Simulation summary

Li2CuW2O8 (P-1) | r²SCAN | closest W–O contact distance: 1.78 Å | closest Cu–O contact distance: 1.91 Å | closest Li–O contact distance: 1.99 Å
AuZn8Ga2 (C2/m) | r²SCAN | 4p orbital population per Ga atom (occupied states): 3.2 | EF-referenced center of mass of the occupied Ga 4p partial DOS: -3.76 eV
β-CoB4O7, spin-paired calculation | r²SCAN | calculated VBM–CBM gap: 0.00 eV
KAcO2 (R-3m) | an estimate of Ce³⁺'s light (PBEsol ΔSCF and a learned potential's force constants) | estimated Ce³⁺ Stokes shift: 0.27 eV | estimated PL linewidth of each Ce(III) doublet component at T = 300 K: 215 meV
Ta2VO6 (P-31m), (11-20) surface, 10.3 Å film | HSE | calculated VBM–CBM gap: 1.49 eV
Ba3Al2Se6 (C2/c), (010)-oriented surface, Ba termination above 2 Se | r2SCAN+rVV10 | mean tensile surface stress (τ11 + τ22)/2: 0.4 N/m
CaIrSi2 (Cmcm) | r²SCAN | 5d orbital population per Ir atom (occupied states): 8.2 | EF-referenced center of mass of the occupied Ir 5d partial DOS: -3.79 eV | 3p orbital population per Si atom (occupied states): 3.0 | EF-referenced center of mass of the occupied Si 3p partial DOS: -3.86 eV
wurtsalt ZnZrN2 (P3m1), Zn vacancy, in equilibrium with the phases into which the crystal would decompose | r2SCAN with HSE06 band edges | E_f(q = +4, EF = E_VBM): -0.07 eV | E_f(q = -2, EF = E_VBM): 4.94 eV
C10H5N3O2 (Pna2_1) | r2SCAN+rVV10 | energy above hull (E_hull): 488 meV/atom | cohesive energy per atom: 5.33 eV/atom | theoretical density: 1.59 g cm⁻³
RbAu2PSe4 (I222) | GGA-PBEsol | wavenumber of the lowest-lying optical phonon at the Brillouin zone centre (negative if imaginary): 11.61 cm^-1
KNaHfF6 (P312) | HSE | enthalpy of formation: -3.56 eV/atom
perovskite CaPbO3 | QSGW | lowest direct quasiparticle bandgap at the QSGW level: 2.74 eV
FrBe2BO3F2 (R32) | r2SCAN+D3(BJ) | V/N: 13.9 A^3/atom
La2O2S (P6_3/mmc) | r²SCAN | effective mass of electrons: 1.00 m_0
Re(0001) on a Pd2Si(0001) substrate | r2SCAN+rVV10 | work of separation (WoS): 3.46 J/m² | adhesion work (no more than twice the surface energy of the metal): 3.46 J/m² | θc: 86 degrees | vertical distance across the interface: 1.99 Å
6H-SiC, CB electrons | PBEsol on HSE06 bands | m*_DOS (all valleys, 300 K): 1.7 m_0 | band-edge effective density of states at T = 300 K: 5.8 ×10¹⁹ per cm³ | modeled Seebeck coefficient at a carrier concentration of 1 × 10¹⁸ cm⁻³ and 300 K: -490 uV/K | calculated maximum power factor S²σ at T = 300 K: 76 μW/(cm K²) | high-frequency relative permittivity: 6.40 | low-frequency dielectric constant ε(0): 9.8
ZrGe2O6 (P-31m) | r²SCAN | high-frequency relative permittivity: 4.28 | lowest optical phonon frequency at Γ: 181 cm^-1 | wavenumber of the highest vibrational mode at the Brillouin zone center with TO–LO splitting: 773 cm^-1 | average frequency of the IR-active modes: 264 cm^-1
Ir3Ge7 (Im-3m) | r2SCAN, at 300 K with vibrations | vibrationally corrected r²SCAN volume at 300 K: 16.64 A^3/atom
NaZn2(SO3)2(OH)·H2O (P-1) | HSE | calculated Eg (monolayer): 5.56 eV
Co4Pt5Ni (P4/mmm) | HSE (remark: doubtful: the cells may be in different spin or electronic states, so their differences needn't come from the stated change) | density of states within about 0.2 eV of the Fermi energy: 0.409 states/eV per atom | spin polarisation near the Fermi level: -46.31 % | highest spin magnetic moment among all atomic sites: 2.397 Bohr magnetons
TiHfCN (P4/mmm) | optB88-vdW (remark: doubtful: it includes the strain energy of another functional's geometry) | enthalpy of formation: -1.58 eV/atom
BaB4O6F2 (P21/c) | r²SCAN | hole effective mass along a: 3.6 m_0 | b-axis hole effective mass: 11 m_0 | hole effective mass perpendicular to the ab plane: 33 m_0
koettigite (Zn3(AsO4)2·8H2O), CB electrons | r2SCAN+SOC | (S²σ/τ)_max at T = 300 K: 2.8 ×10¹⁰ W/(m K² s) | (S²σ/τ)_max at T = 600 K: 7.6 ×10¹⁰ W/(m K² s) | (S²σ/τ)_max at T = 900 K: 14 ×10¹⁰ W/(m K² s)
Mn2Rh9Pd (P4/mmm) | r²SCAN | Mn-3d N(EF) per eV per Mn atom: 0.64 | Rh-4d N(EF) per eV per Rh atom: 1.27 | Pd-4d N(EF) per eV per Pd atom: 0.68